Simulation summary

DFT (r2SCAN) predicts that Y3SbO7 (space group Cmcm, No. 63) has a mass per unit volume of 5.71 g cm⁻³, an energy above the convex hull of competing phases of -53 meV per atom and an atomisation energy per atom of 6.39 eV per atom.

DFT (r2SCAN) gives SrCa3Pu2N6 (space group C2/m, No. 12) a magnetization of 0.38 T.

r2SCAN+SOC predicts that HfZr2N (space group C2, No. 5) ([100] axis strained uniaxially by +1%) has a volume of 18.1 Å³ per atom.

DFT (r2SCAN) gives In2SnS (space group Pmm2, No. 25) a mass per unit volume of 5.064 g cm⁻³ and an average nearest-neighbor distance ⟨d_NN⟩ of 2.730 Å.

HISS predicts that SrTiO3 (space group R-3c, No. 167) (remark: doubtful) has a volume of 11.7 Å³ per atom. As measured, SrTiO3 (Pm-3m) has a volume of 11.91 Å³/atom (diffraction).

HSE06 with spin–orbit coupling gives Pd3TlH (space group Pm-3m) a S_undoped(300 K) with DOS scattering of 6 μV/K, a S_undoped(600 K) with DOS scattering of 12 μV/K and a S_undoped(900 K) with DOS scattering of 17 μV/K.

DFT (r2SCAN) gives Fe2Co13 (space group P-1, No. 2) an average volume of iron atoms by Bader partitioning of 10.7 Å^3 and an average volume of cobalt atoms by Bader partitioning of 11.0 Å^3.

DFT (r2SCAN) predicts that Y2Zn17 (space group P63/mmc) has a calculated energy band gap of 0.00 eV.